La20Cu9O40 (P-1)
functional: r²SCAN
magnetization M: 0.00 Bohr magnetons per atom

Co<sub>2</sub>FeSi (Fm-3m), +2.25% biaxial strain in the (001) plane, other dimensions held
functional: WC
magnetization M: 1.34 Bohr magnetons per atom
experiment: unstrained Co2FeSi (Fm-3m): saturation moment per atom 1.49 μB (at 4.2 or 5 K)

BeIn<sub>8</sub>PbSe<sub>20</sub>Zn<sub>5</sub> (I-4)
functional: r2SCAN+rVV10
magnetization M: 0.00 Bohr magnetons per atom

spinel ZnCr2S4 (Fd-3m)
functional: GGA-PBE
remark: in its own antiferromagnetic order
magnetization M: 0.00 Bohr magnetons per atom
experiment: saturation moment per atom 0.8571 μB (single crystal, in a saturating field, 1.5 K, pulsed-field magnetisation)

alpha-CoSn<sub>3</sub>
functional: r²SCAN
magnetization M: 0.00 Bohr magnetons per atom

NaFeW<sub>2</sub>O<sub>8</sub> (sodium iron double tungstate) (P2/c)
functional: r2SCAN+U
magnetization M: 0.00 Bohr magnetons per atom

ZrAuGa (F-43m)
functional: r²SCAN
magnetization M: 0.00 Bohr magnetons per atom

B<sub>8</sub>Hf<sub>2</sub>Ti<sub>3</sub>Zn (R-3m)
functional: r²SCAN
magnetization M: 0.00 Bohr magnetons per atom

As<sub>2</sub>Co<sub>3</sub>Sr (P-1)
functional: r²SCAN
magnetization M: 0.00 Bohr magnetons per atom

NdB3O6 (C2/c)
functional: BEEF-vdW
magnetization M: 0.30 Bohr magnetons per atom

InLiSe<sub>6</sub>Sn<sub>2</sub> (Cc)
functional: HSEsol
magnetization M: 0.00 Bohr magnetons per atom

Mn<sub>3</sub>O<sub>8</sub>S (P2)
functional: GGA-PBEsol
remark: not the ground state
magnetization M: 0.77 Bohr magnetons per atom

Ru<sub>2</sub>Y (Fd-3m)
functional: r²SCAN
magnetization M: 0.11 Bohr magnetons per atom

ScFe5 (F-43m)
functional: r²SCAN
magnetization M: 1.92 Bohr magnetons per atom

Fe<sub>2</sub>MnPb<sub>3</sub> (Cmmm)
functional: r²SCAN
magnetization M: 1.60 Bohr magnetons per atom

LiCeO2 (P4/mmm)
functional: r²SCAN
magnetization M: 0.00 Bohr magnetons per atom

Ir<sub>2</sub>RhSr<sub>2</sub> (Immm)
functional: r²SCAN
magnetization M: 0.00 Bohr magnetons per atom

CrHf<sub>2</sub>N (Immm)
functional: r²SCAN
remark: doubtful: the run may have ended in a false, metastable or unconverged electronic or spin state
magnetization M: 0.24 Bohr magnetons per atom

B2 TiCo (Pm-3m), +6.75% shear strain between [001] and [110]
functional: HSE
magnetization M: 0.46 Bohr magnetons per atom

CuGd<sub>3</sub>O<sub>6</sub> (P-1)
functional: r2SCAN+U
magnetization M: 0.00 Bohr magnetons per atom

TlFe2PdCl8 (C2/m)
functional: r2SCAN+U+rVV10
magnetization M: 0.00 Bohr magnetons per atom

FeNiTi<sub>2</sub> (P4/mmm)
functional: r²SCAN
magnetization M: 0.09 Bohr magnetons per atom

AuCd<sub>2</sub>Mg (I4/mmm)
functional: r²SCAN
magnetization M: 0.00 Bohr magnetons per atom

MgMnMo2O8 (P2), 1 + 1 superlattice
functional: GGA-PBEsol
magnetization M: 0.42 Bohr magnetons per atom

CuP<sub>2</sub>S<sub>6</sub> (C2/c)
functional: r²SCAN
magnetization M: 0.00 Bohr magnetons per atom

GdH<sub>2</sub>I<sub>4</sub>Pu (P-6m2)
functional: r2SCAN+rVV10
magnetization M: 0.00 Bohr magnetons per atom

CuMg2AlSe4 (Pmn21)
functional: r2SCAN+rVV10
magnetization M: 0.00 Bohr magnetons per atom

Br<sub>4</sub>HV (C2/c)
functional: r2SCAN+U+rVV10
magnetization M: 0.33 Bohr magnetons per atom

FeO<sub>4</sub>RhZn (Imma)
functional: HSE
magnetization M: 0.00 Bohr magnetons per atom

COsRe<sub>2</sub> (P-6m2)
functional: r²SCAN
magnetization M: 0.00 Bohr magnetons per atom

Br<sub>6</sub>CsNaNp (P-31c)
functional: r2SCAN+U
magnetization M: 0.33 Bohr magnetons per atom

InAl2MoO6 (P-3m1)
functional: r²SCAN
magnetization M: 0.00 Bohr magnetons per atom